Simulation summary

With r2SCAN+rVV10, we obtain for triclinic C$_{6}$H$_{10}$N$_{8}$O$_{5}$ [P$\bar{1}$] a NN H–O separation of 0.98 Å, a NN H–N separation of 1.01 Å, a NN C–O separation of 1.24 Å and a NN C–N separation of 1.30 Å. Calculations on rhombohedral cadmium selenide [R3m] with r2SCAN+rVV10 yield a ΔH$_{f}$ of -0.73 eV per atom. Measurements on CdSe (hexagonal, P63mc) find a formation enthalpy of -136 kJ/mol. Calculations on monoclinic Ag$_{3}$Ga$_{2}$Zn$_{6}$ [C2/m] with DFT-r2SCAN yield a width of the hyperbolic frequency range of 0.00 eV and a mean interband ε″ (800–2500 nm) of 81. With DFT-r2SCAN, we obtain for tetragonal BeCaSe$_{2}$ [I$\bar{4}$2d] a ΔH$_{f}$ of -1.44 eV per atom. Calculations on tetragonal Cs$_{2}$I$_{4}$Se [I4/mmm] with r2SCAN+rVV10 yield a NN Se–I separation of 2.83 Å and a NN Cs–I separation of 3.88 Å. With SCAN+rVV10, we obtain for hexagonal Au$_{3}$Nb$_{4}$ [P6/mmm] a density of states N(E) averaged over approximately E$_{F}$ ± 0.2 eV of 0.873 states/eV per atom. With PET-OMATPES (a learned potential that was trained on r2SCAN), at its own relaxed structure and not DFT's, we obtain for Cr7C3 [Pnma] a ΔH$_{f}$ of -0.10 eV per atom. Experiment gives it a formation enthalpy of -149.2 kJ/mol (298 K, adiabatic oxygen combustion calorimetry). With r2SCAN with HSE06 band edges, we obtain for lithium at an interstitial site ($\mathrm{Li_{i}}$) in orthorhombic Mo$_{2}$O$_{11}$P$_{2}$ [Pnma] (remark: further charges may be stable) a number of unpaired spins in charge state +1 of 0.00 and a number of unpaired spins in charge state 0 of 1. With vdW-DF2, we obtain for rhombohedral As$_{2}$Fe$_{3}$HfTi [R3m] (1/1 SL) (remark: doubtful) an electron effective mass of 1.50 m_0. Calculations on free holes in orthorhombic AgGeRhS$_{4}$ [Imma] with r2SCAN + SOC (remark: The undoped crystal's own electrons and holes change the coefficient by 10 μV/K or more up to 10¹⁹ per cm³ at 900 K, and the second set's often at heavier doping and lower temperature too. Those values hang on the gap, and on giving electrons and holes the same relaxation time. r2SCAN usually makes a gap too narrow. HSE06 gives these bands a gap of 1.52 eV) yield a maximum PF/τ at 300 K with a Seebeck coefficient of at least 100 μV/K in magnitude of 12 ×10¹⁰ W/(m K² s). Calculations on Sc3AuAl3Sn2 [P-62m] with DFT-r2SCAN yield a L* value of 76, an a* of 3, a b* value of 2 and a CIE 1976 a,b chroma of 3. Calculations on rhombohedral Cl$_{6}$LiNaSn$_{2}$ [R3] with MS0 yield an electron effective mass of 1.15 m_0. With DFT-r2SCAN, we obtain for NiGeP [P21/c] a shear modulus of 77 GPa and an elastic modulus (E) of 194 GPa. With r2SCAN+DMFT at 600 K with a fixed double counting, paramagnetic, we obtain for hexagonal B$_{3}$Mn$_{7}$ [P6$_{3}$mc] (double counting: fixed, bands: r2scan, kelvin: 600) a gap in the paramagnetic DMFT spectral function of 0.0 eV, a maximum persistent local magnetic moment along one axis in the paramagnetic state (DMFT) of 1.27 Bohr magnetons and a highest DMFT-calculated instantaneous local moment along the quantization axis of 2.35 Bohr magnetons. Calculations on triclinic C$_{22}$H$_{28}$CoN$_{2}$O$_{10}$ [P$\bar{1}$] with r2SCAN+rVV10 yield an elastic constant C$_{11}$ of 20.7 GPa, an elastic constant C$_{12}$ of 11.2 GPa, an elastic constant C$_{13}$ of 10.1 GPa, an elastic constant C$_{22}$ of 24.1 GPa, an elastic constant C$_{23}$ of 12.5 GPa and an elastic constant C$_{33}$ of 22.0 GPa. Calculations on Ca2RhPt3Ge4 [P-4m2] with DFT-r2SCAN yield an incompressibility of 126 GPa. With r2SCAN+rVV10, we obtain for TiN(001) on NaCl(001) (rock salt structure) (remark: this method failed a lab check: a work of adhesion's change between two substrates) a work of separation of 0.340 J/m², a work of adhesion W$_{ad}$ (at most 2γ_metal) of 0.337 J/m² and a wetting angle of 144 °. Calculations on monoclinic Cs$_{2}$NpO$_{2}$Se$_{2}$ [C2/m] with r2SCAN+rVV10 yield a calculated electronic band gap of 1.00 eV. Calculations on rhombohedral O$_{14}$SnTi$_{3}$Y$_{4}$ [R$\bar{3}$m] with DFT-r2SCAN yield an elastic constant C$_{11}$ of 352 GPa, an elastic constant C$_{12}$ of 128 GPa, an elastic constant C$_{13}$ of 133 GPa, an elastic constant C$_{33}$ of 297 GPa, an elastic constant C$_{44}$ of 114 GPa and an elastic constant C$_{14}$ of -2.9 GPa. With r2SCAN+rVV10, we obtain for orthorhombic As$_{3}$PdSr$_{2}$ [Fmmm] an Im ε$_{inter}$ at ħω = 0.5 eV of 9.8, an Im ε$_{inter}$ at ħω = 0.75 eV of 18, an Im ε$_{inter}$ at ħω = 1 eV of 8.7, an Im ε$_{inter}$ at ħω = 1.25 eV of 7.4, an Im ε$_{inter}$ at ħω = 1.5 eV of 8.3 and an Im ε$_{inter}$ at ħω = 2 eV of 11. Calculations on monoclinic Al$_{2}$Ga$_{2}$GeO$_{8}$ [C2/m] (300 K) with DFT-r2SCAN yield a median speed of heat-carrying phonons along the highest-κ direction of 3.4 km s⁻¹ and a κ-weighted median phonon lifetime for transport along the most conductive direction of 8.3 ps. With r2SCAN+rVV10, we obtain for Hf$_{0.62}$Si$_{0.38}$O$_{1.286}$N$_{0.476}$ glass (remark: a learned potential made the glass) an average BEC of Hf of 4.72 e, an average BEC of N of -2.68 e, an average BEC of O of -2.30 e and an average BEC of Si of 3.45 e. With DFT-r2SCAN, we obtain for cubic Hf$_{3}$Ni [Pm$\bar{3}$n] an unscreened Drude plasma energy of 4.19 eV, an energy of the lowest-lying plasmon of 16.11 eV, a −ε′/ε″ (633 nm) of 0.28, a fraction of incident sunlight absorbed by an opaque specimen of 36 %, a visible light transmittance of a 10 nm film of 17 % and a mean interband ε″ (800–2500 nm) of 43. Calculations on trigonal holmium trihydride [P$\bar{3}$c1] with DFT-HSE06 yield a thermopower S (undoped, T = 300 K) of 39 μV/K, a thermopower S (undoped, T = 600 K) of 27 μV/K and a thermopower S (undoped, T = 900 K) of 22 μV/K. Calculations on orthorhombic CoO$_{6}$Ru$_{2}$ [Cmmm] with r2SCAN+U yield a mean atoms-in-molecules (AIM) charge on Co of 1.63 e, a mean atoms-in-molecules (AIM) charge on Ru of 2.09 e and a mean atoms-in-molecules (AIM) charge on O of -0.97 e. Calculations on monoclinic Ag$_{3}$Br$_{7}$Pd [Cm] with r2SCAN+rVV10 yield a silver 4d occupation number per atom of 9.9, a DOS-weighted average of E − E$_{VBM}$ over occupied Ag 4d states of -2.35 eV, a palladium 4d occupation number per atom of 8.6, a DOS-weighted average of E − E$_{VBM}$ over occupied Pd 4d states of -3.90 eV, a bromine 4p occupation number per atom of 5.3 and a DOS-weighted average of E − E$_{VBM}$ over occupied Br 4p states of -2.45 eV. With DFT-r2SCAN, we obtain for the (210) surface of MoCoB [Pnma] (ending in B over Mo) an average surface stress (f$_{xx}$ + f$_{yy}$)/2 (positive in tension) of 3.8 N/m. With DFT-r2SCAN, we obtain for hexagonal Al$_{9}$BaRu$_{2}$ [P6/mmm] a L* value of 77, an a* of -2, a b* value of -2 and a CIE 1976 a,b chroma of 3. With PBEsol+DMFT, we obtain for MnFe3Al2 [Cmmm] (at 2 GPa) a largest long-lived d-shell local moment in the paramagnetic state of 1.958 Bohr magnetons, a max. instantaneous d moment of 2.607 Bohr magnetons and a quasiparticle mass renormalization of 2.855. Calculations on C4H16Cl2CuN4O8 [P-1] with r2SCAN+rVV10 yield an electron effective mass of 26.00 m_0. Calculations on monoclinic MgO$_{4}$Ru [P2/c] with DFT-HSE06 yield a calculated electronic band gap of 1.40 eV. With DFT-r2SCAN, we obtain for tetragonal trinickel silicide [I4/mmm] a width of the hyperbolic frequency range of 0.00 eV and a mean interband ε″ (800–2500 nm) of 38.